Task: estimate the DFT (r2SCAN) result for triclinic C₁₂H₁₆O₃ (space group P-1).
Answer: r2SCAN Eg w/o SOC 2.97 eV

Task: estimate the DFT (r2SCAN) result for monoclinic C₁₆H₈Br₂O₄ (space group C2/c).
Answer: r2SCAN Eg w/o SOC 3.56 eV

Task: estimate the DFT (r2SCAN) result for rhombohedral LaBO₃ (space group R3m).
Answer: r2SCAN Eg w/o SOC 4.40 eV

Q: What does DFT (r2SCAN) give for monoclinic C₁₂H₁₅NO₂ (space group P2₁)?
A: The r2SCAN Eg w/o SOC is 4.47 eV.

Q: What does DFT (r2SCAN) give for C10H18N4O2 (space group P21212)?
A: The r2SCAN Eg w/o SOC is 4.60 eV.

Task: estimate the DFT (r2SCAN) result for tetragonal InAuSe₂ (space group P4₂/m).
Answer: r2SCAN Eg w/o SOC 2.41 eV

Task: estimate the DFT (r2SCAN) result for monoclinic AlIn₂AsSe₃ (space group Cm).
Answer: r2SCAN Eg w/o SOC 0.94 eV

Task: estimate the DFT (r2SCAN) result for trigonal CeLiRbCl₆ (space group P-31c).
Answer: r2SCAN Eg w/o SOC 1.95 eV

Q: What does DFT (r2SCAN) give for trigonal ordered Cs₁.₅K₀.₅PoO₃ (space group P-3m1)?
A: The r2SCAN Eg w/o SOC is 3.49 eV.

Q: What does DFT (r2SCAN) give for sulphohalite (Na₆S₂O₈ClF)?
A: The r2SCAN Eg w/o SOC is 5.62 eV.

Q: What does DFT (r2SCAN) give for monoclinic C₇H₆N₄Zn (space group C2/c)?
A: The r2SCAN Eg w/o SOC is 4.39 eV.

Task: estimate the DFT (r2SCAN) result for monoclinic ScAgCsCl₅ (space group C2/c).
Answer: r2SCAN Eg w/o SOC 2.97 eV

Q: What does DFT (r2SCAN) give for monoclinic Li₂SeO₄·H₂O (space group P2₁)?
A: The r2SCAN Eg w/o SOC is 5.10 eV.

Task: estimate the DFT (r2SCAN) result for Rb2TlCd2Br7 (space group I4/mmm).
Answer: r2SCAN Eg w/o SOC 2.23 eV

Task: estimate the DFT (r2SCAN) result for triclinic Ag₂CeBaBr₈ (space group P-1).
Answer: r2SCAN Eg w/o SOC 0.36 eV

Q: What does DFT (r2SCAN) give for Mg2OsH6 (space group Fm-3m)?
A: The r2SCAN Eg w/o SOC is 3.83 eV.

Q: What does DFT (r2SCAN) give for orthorhombic LuLaO₃?
A: The r2SCAN Eg w/o SOC is 4.65 eV.
As measured, it has an optical gap of 5.6 eV (at an unstated temperature, on a single crystal).

Task: estimate the DFT (r2SCAN) result for alpha-Tl₂TeO₃ (space group Pban).
Answer: r2SCAN Eg w/o SOC 1.99 eV

Task: estimate the DFT (r2SCAN) result for Th2Ta2O9 (space group C2221).
Answer: r2SCAN Eg w/o SOC 3.92 eV

Task: estimate the DFT (r2SCAN) result for CaBeF4 (space group I41/a).
Answer: r2SCAN Eg w/o SOC 9.06 eV

Task: estimate the DFT (r2SCAN) result for monoclinic ZrPbTl₂Se₄ (space group C2/c).
Answer: r2SCAN Eg w/o SOC 0.91 eV

Q: What does DFT (r2SCAN) give for triclinic Nb₂P₄O₁₅ (space group P-1)?
A: The r2SCAN Eg w/o SOC is 4.07 eV.

Task: estimate the DFT (r2SCAN) result for monoclinic ordered Cs₁.₅K₀.₅ThS₃ (space group C2/m).
Answer: r2SCAN Eg w/o SOC 2.38 eV

Q: What does DFT (r2SCAN) give for monoclinic ThK₂Br₄Cl₂ (space group C2/m)?
A: The r2SCAN Eg w/o SOC is 4.57 eV.

Q: What does DFT (r2SCAN) give for monoclinic Ge₃Te₂Se (space group C2/m)?
A: The r2SCAN Eg w/o SOC is 0.18 eV.

Task: estimate the DFT (r2SCAN) result for monoclinic Zn₃AsP (space group P2₁/m).
Answer: r2SCAN Eg w/o SOC 0.12 eV

Q: What does DFT (r2SCAN) give for monoclinic C₂₂H₂₈F₂O₉ (space group C2)?
A: The r2SCAN Eg w/o SOC is 4.12 eV.

Task: estimate the DFT (r2SCAN) result for CsCaTaS4 (space group P21/m).
Answer: r2SCAN Eg w/o SOC 2.81 eV

Q: What does DFT (r2SCAN) give for C5H9NO2 (space group P212121)?
A: The r2SCAN Eg w/o SOC is 5.10 eV.

Task: estimate the DFT (r2SCAN) result for Zn4Ta2O9 (space group P-3c1).
Answer: r2SCAN Eg w/o SOC 3.56 eV

Task: estimate the DFT (r2SCAN) result for tetragonal BiPbO₂At (space group I4mm).
Answer: r2SCAN Eg w/o SOC 1.52 eV

Q: What does DFT (r2SCAN) give for orthorhombic NbO₅As (space group Pna2₁)?
A: The r2SCAN Eg w/o SOC is 3.34 eV.